According to r2SCAN, orthorhombic SrSi6N8 (Imm2, No. 44) has a mean atomic volume of 11.7 Å^3/atom. Experimentally, SrSi6N8 (Imm2) has a volume of 11.64 Å³/atom (diffraction). According to r2SCAN+U+rVV10, RbSrVCl6 (P312) has a shortest V–Cl bond length of 2.40 Å, a shortest Sr–Cl bond length of 2.87 Å and a shortest Rb–Cl bond length of 3.23 Å. At the r2SCAN+U level, triclinic titanium(III) sulfate (P-1, No. 2) shows a bulk modulus B of 41 GPa. At the r2SCAN level, a disordered solid solution of Gd2Si0.875Ge0.125O5 (P2_1/c, No. 14) shows an alloy formation energy relative to the end members of 2.4 meV per atom, a regular-solution coefficient of the mixing energy of 0.176 eV per shared site, a net spin magnetic moment per atom of 0.00 μB/atom, a density of 6.82 g/cm³ and a V/V_Vegard − 1 of 0.0 %. At the HSE06 level, orthorhombic AuAg4In (Cmmm, No. 65) shows a mean atomic volume of 18.3 Å^3/atom. At the r2SCAN and r2SCAN+rVV10 level, MgHg2S3 (Imm2) shows a highest polar LO phonon frequency of 376 cm^-1. According to PBEsol, monoclinic CuAgAl2Br8 (C2, No. 5) (remark: doubtful: it relaxed to a cell whose proportions differ from the given one's by over 8%) has a transverse elastic wave velocity in the polycrystal of 1.112 km s⁻¹ and a θ_D from elastic constants of 117.6 K. According to r2SCAN+SOC, electron transport in trigonal Cu2ScInO4 (P-3m1, No. 164) (remark: The undoped crystal's own electrons and holes change the coefficient by 10 μV/K or more up to 10¹⁸ per cm³ at 900 K, and the second set's often at heavier doping and lower temperature too. Those values hang on the gap, and on giving electrons and holes the same relaxation time. r2SCAN usually makes a gap too narrow. HSE06 gives these bands a gap of 2.10 eV) has a (S²σ/τ)_max at T = 300 K of 3.2 ×10¹⁰ W/(m K² s), a (S²σ/τ)_max at T = 600 K of 8.5 ×10¹⁰ W/(m K² s) and a (S²σ/τ)_max at T = 900 K of 14 ×10¹⁰ W/(m K² s).